First-principles data

compound & space group & experimental value & functional & result \\
\hline
LaCrO3 & R-3c & - & r²SCAN+U & density of states effective mass for electrons 6.4 m₀; CB effective density of states at 300 K 4.1e+20 cm^-3; energy separation to the next conduction band of the same spin 0.00 eV; hole effective mass 4.3 m₀; density-of-states mass m$_d$* for holes 8.8 m₀; valence-band effective DOS at 300 K 6.6e+20 cm^-3 \\
C$_{28}$H$_{36}$N$_2$ & P$\bar{1}$ & - & r²SCAN+rVV10 & density of states effective mass for electrons 9.0 m₀; CB effective density of states at 300 K 6.8e+20 cm^-3; energy difference between the first and second conduction bands 0.06 eV; hole effective mass 18 m₀; density-of-states mass m$_d$* for holes 11 m₀; valence-band effective DOS at 300 K 9.6e+20 cm^-3 \\
BaCl$_6$Ru & C2/c & - & r²SCAN+rVV10 & density of states effective mass for electrons 16 m₀; CB effective density of states at 300 K 1.6e+21 cm^-3; energy separation to the next conduction band of the same spin 0.00 eV; hole effective mass 5.0 m₀; density-of-states mass m$_d$* for holes 5.9 m₀; valence-band effective DOS at 300 K 3.6e+20 cm^-3 \\
half-Heusler BiNiY & F$\bar{4}$3m & hole mass = 0.4 m_e (powder, 300 K, density-of-states mass from Seebeck and Hall data) & r2SCAN & density of states effective mass for electrons 2.7 m₀; CB effective density of states at 300 K 1.1e+20 cm^-3; energy difference between the first and second conduction bands 1.98 eV; hole effective mass 0.28 m₀; density-of-states mass m$_d$* for holes 0.83 m₀; valence-band effective DOS at 300 K 1.9e+19 cm^-3 \\